Calculated properties

BaEu₄Cd [P4/mmm] by DFT-PBEsol => net spin moment 5.03 μB per atom
C₁₈H₂₀N₂Se₂ [P1̄] by r2SCAN+rVV10 => hole mass mh at 8° off the b-axis 0.77 m₀, hole effective mass at 8° from the normal to the bc plane 1.7 m₀, effective mass of holes at 3° to the ab-plane normal 10 m₀
KMn₃O₆ [Cm], temperature: 300 by Boltzmann equation in r2SCAN+U (remark: without scattering by spins) => mean phonon thermal conductivity κph at room temperature calculated using r2SCAN with a Hubbard U correction 9.61 W/m·K, lattice thermal conductivity along the least conductive direction at room temperature (BTE, r2SCAN+U) 1.74 W/m·K, κL,max/κL,min at room temperature from the r²SCAN+U phonon BTE 8.36
Ba₂NbO₃N [Immm] by r2SCAN with spin–orbit coupling => r2SCAN+SOC band gap 0.57 eV
eta-carbide Nb₃Cr₃C, vanadium atom occupying a Cr lattice site (6-fold site), 1 in every 12 substituted by DFT-PBEsol (remark: doubtful: the average over energy may be far from the value at the Fermi level itself, and can even change the other way) => density of states within about 0.4 eV of the Fermi energy 0.770 states/eV per atom
4H-SiC by DFT (r2SCAN) => slope of Eg(T) at room temperature -0.22 meV/K, band gap ZPR -209 meV, total bandgap shift (zero-point + thermal) at room temperature -241 meV, change in band gap from 0 to 300 K -32 meV, ⟨ε∞⟩ 6.60 [experiment: electronic permittivity 6.78 (4-layer polytype, along c, fit to measured refractive indices)]
Hg₂CdI₆ [C2/c] by r2SCAN+rVV10 => density 5.83 g/cc, decomposition energy ΔEd (compound minus competing phases) 30 meV atom⁻¹, cohesive energy 1.71 eV per atom
B2 ScRh [Pm3̄m] by r2SCAN with spin–orbit coupling (remark: The undoped crystal's own electrons and holes change the coefficient by 10 μV/K or more up to 10²¹ per cm³ at 300 K, up to 10²¹ at 600 K and up to 10²¹ at 900 K, and the second set's often at heavier doping and lower temperature too. Those values, of which some even have their sign reversed, hang on the overlap, and on giving electrons and holes the same relaxation time) => intrinsic S at room temperature (DOS scattering model) 7 μV K⁻¹, intrinsic S at T = 600 K (DOS scattering model) 15 μV K⁻¹, intrinsic S at T = 900 K (DOS scattering model) 21 μV K⁻¹
C18H14BrN3O2S [P-1] by r2SCAN+rVV10 shifted to the HSE06 gap => computed absorption edge offset above Eg 0.02 eV, direct absorption onset at α = 10 μm⁻¹ 3.17 eV, direct-transition absorption coefficient α(589 nm) 0.00 per μm, theoretical maximum power conversion efficiency of a 0.5 μm thick solar cell from direct absorption 3.0 %
(100) Gd₅Ru₂ surface [C2/c], terminated by Gd over Ru by DFT (r2SCAN) => half the trace of the surface stress tensor (tensile positive) 1.2 N/m
Bi₂AuNpO₈ [P1̄] by DFT (r2SCAN) => computed band gap 0.80 eV
BaMnF₆ [Fm3̄m] by r2SCAN+U shifted to the HSE06 gap => direct absorption onset at α = 10 μm⁻¹ 6.62 eV, direct-transition absorption coefficient α(589 nm) 0.00 per μm, theoretical maximum power conversion efficiency of a 0.5 μm thick solar cell from direct absorption 0.0 %
YSc₂Ni₃ [P4/mmm] by r2SCAN+rVV10 => formation energy -0.42 eV per atom
Nb₈C₇ [Fm3̄m] by DFT (r2SCAN) => density 7.71 g/cc, decomposition energy ΔEd (compound minus competing phases) 45 meV atom⁻¹, cohesive energy 7.61 eV per atom, density of states at the Fermi level 0.40 per eV per atom
ordered Zr₀.₅Ti₀.₅F₃ [R3̄m] by r2SCAN+U and HSE06 => static εr 5.0
AuGeAs [C2], at 600 K by DFT (r2SCAN) => phononic part of the thermal conductivity for heat flow along the crystallographic a axis 6.8 W/m·K, κL along b 11 W/m·K, c-axis phonon thermal conductivity kph 11 W/m·K